DFT results

We ran r2SCAN on In<sub>2</sub>CuRh<sub>3</sub> in P4/mmm, no. 123 and found that its interband ε2 (0.5 eV) is 54, its interband ε2 (0.75 eV) is 39, its interband ε2 (1 eV) is 24, its interband ε2 (1.25 eV) is 22, its interband ε2 (1.5 eV) is 23 and its interband ε2 (2 eV) is 20.
We ran r2SCAN+rVV10 on ordered Ba<sub>0.5</sub>Sr<sub>0.5</sub>S in P4/nmm, no. 129 and found that its mean phonon frequency (Ba) is 96 cm-1, its mean phonon frequency (Sr) is 110 cm-1 and its mean phonon frequency (S) is 187 cm-1.
We ran HSE06 on SnBa<sub>2</sub>Te<sub>3</sub> in Pnma, no. 62 and found that its computed band gap is 2.10 eV.
When BeSiSbP in Cc, no. 9 is calculated with HSE06, the computed least direct gap is 1.37 eV.
When the (11-20) surface of In5NAs3Sb in R3m (6.3 Å film) is calculated with PET-OMAD-S (machine-learned potential), the surface energy is 0.41 J/m2.
When Mn<sub>2</sub>Ba<sub>3</sub>S<sub>6</sub> in I4/mmm, no. 139 (300 K) is calculated with r2SCAN+rVV10, the median free path (heat carriers) is 12 nm, the median speed (heat carriers) is 2.1 km/s and the median lifetime (heat carriers) is 5.9 ps.
We ran r2SCAN on Mn<sub>6</sub>La<sub>2</sub>BaSi<sub>6</sub> in I4/mmm, no. 139 and found that its states at the Fermi level is 0.38 per eV per atom.
We ran r2SCAN on SnPd<sub>4</sub>Mn<sub>2</sub>Sb in R-3m, no. 166 and found that its net magnetic moment is 1.10 μB/atom.
We ran r2SCAN+rVV10 on Zr2SbSe2 in R-3m and found that its states at Fermi level with spin-orbit coupling is 0.54 per eV per atom.
When Mg on Ti's site next to Mg on Ti's site in rutile TiO2 in P42/mnm is calculated with HSE06 (remark: sensitive to the host's soft mode; the host may rearrange around Mg_Ti–Mg_Ti(0)), the binding energy (positive if they attract) (Fermi level at the host's own trapped hole's level) is 0.93 eV and the binding energy (positive if they attract) (between neutral defects) is 0.93 eV.
When ordered HgTe<sub>0.5</sub>S<sub>0.5</sub> in R3m, no. 160 is calculated with r2SCAN+rVV10, the volume is 30.1 Å³/atom.
We ran r2SCAN on Gd(SO4)F in Pnma and found that its computed least direct gap is 5.05 eV.
When AgLaCs<sub>2</sub>I<sub>6</sub> (10-10) in P-3m1, no. 164 (t<sub>film</sub> = 7.2 Å) is calculated with SCAN+rVV10, the surface ionization energy is 5.27 eV.
We ran r2SCAN on Hf3Te2 in I4/mmm and found that its spin polarisation of the current, negative for the minority spin is 0.00 %, its lowest plasma frequency of any direction is 1.42 eV, its highest plasma frequency of any direction is 3.62 eV, its resistivity times mean free path is 25.6 10⁻¹⁶ Ω m², its resistivity times mean free path, along the best axis is 18.5 10⁻¹⁶ Ω m² and its resistivity times mean free path, along the worst axis is 111.7 10⁻¹⁶ Ω m².
We ran HSE06 on MoWCe<sub>2</sub>N<sub>6</sub> in P2<sub>1</sub>/c, no. 14 and found that its computed band gap is 0.00 eV.
We ran PBEsol on NbTaTi in I4mm, no. 107 and found that its volume is 17.2 Å³/atom.
We ran r2SCAN+U on NiBr<sub>2</sub>O<sub>6</sub> in Pa-3, no. 205 and found that its formation energy is -0.18 eV/atom.
When D023 InPd<sub>3</sub> (114) (outermost layer InPd3, subsurface InPd3) is calculated with r2SCAN, the work function is 4.78 eV.
We ran r2SCAN+rVV10 and HSE06 on CuSn(NH3)2(OH)6 in P-1 and found that its static dielectric constant is 6.3.
When δ-TaN in Fm-3m, no. 225 is calculated with r2SCAN, the volume is 10.6 Å³/atom. Experimentally, TaN (P6/mmm) has a volume of 11.28 Å³/atom (diffraction).
We ran r2SCAN+rVV10 on Bi<sub>3</sub>AgSe<sub>5</sub> in C2/m, no. 12 and found that its band centre from the valence band top (filled shells, Se 4p) is -2.80 eV.
We ran r2SCAN on T-TaYO<sub>4</sub> (101) in I4<sub>1</sub>/a, no. 88 (outermost layer O, subsurface Y) and found that its surface energy is 1.21 J/m2.
We ran r2SCAN+U on a FeGaF6(10-14) slab in No. 148 (top layer 2 F, then FeGaF2, from the bulk band edges) and found that its surface electron affinity is 7.48 eV.
We ran r2SCAN+rVV10 on EuNaCs<sub>2</sub>Cl<sub>6</sub> double perovskite and found that its distance to the next valence band of its spin is 0.00 eV and its distance to the valence top of the other spin is 0.23 eV.